Formula	Symmetry	Case	Method	Volume per atom [A^3/atom]	measured
GePBr	P6_3mc, hexagonal	-	r2SCAN+D3(BJ)	23.2	-
ZnCoZrSc	P4mm, tetragonal	-	PET-OMat-S (machine-learned potential)	17.3	-
Cs2Pb3HgBr8	R3m	-	r2SCAN+rVV10	43.4	-
SnGa2Ni2	P-3m1, trigonal	ε_biax = -1.5% in the (0001) plane	r2SCAN-L	15.1	-
K3NaSeSCO3	P3, trigonal	-	HSEsol	21.9	-
FrTa(AsO4)2	C2/m	-	r²SCAN	18.4	-
BiSbSe3	P2_1/m, monoclinic	-	r²SCAN	30.8	-
ScBiSb2Se2Te4	Pm	+0.5% biaxial strain in the (010) plane	rVV10	32.1	-
InCu3	Pmmn, orthorhombic	-	r²SCAN	13.8	-
In2CaGeO6	R3, rhombohedral	R3 ordered phase, 60% dissimilar pairs	r²SCAN	12.7	-
Cs3P7	P41	-	r2SCAN+rVV10	33.9	-
ZrSe	P4/nmm	-	LDA	19.2	-
Hf3TaMn4	P4/mmm	-	r²SCAN	16.3	-
Co2MoNb3	Fmm2, orthorhombic	-	PET-OMat-S (machine-learned potential)	15.3	-
Ti6TaRh5	P4/mmm	-	r²SCAN	15.2	-
Al2La2SrO7	Cmmm, orthorhombic	-	r2SCAN+rVV10	11.8	-
15R-ZnS	R3m, rhombohedral	-	PET-OMat-S+D3(BJ) (machine-learned potential)	19.5	volume = 19.85 Å³/atom (15-layer polytype, diffraction)
AlSc2Rb3Sb3H3	R3, rhombohedral	-	r²SCAN	29.9	-
Fe6CoSi	P4/mmm	-	r²SCAN	11.4	-
NbMo3Se2Te6	P3m1	-	vdW-DF2	28.4	-
Co9Se6S2	Fm-3m, cubic	-	r²SCAN	15.6	-
CaIrPb2	Cmcm	-2% biaxial strain in the (001) plane	PET-OMAD-S (machine-learned potential)	23.4	-
PbSe2	Pnnm, orthorhombic	-	r2SCAN+rVV10	31.2	-
Sr2Na2AsPO8	Amm2	-	MACE-MPA-0 (machine-learned potential)	15.2	-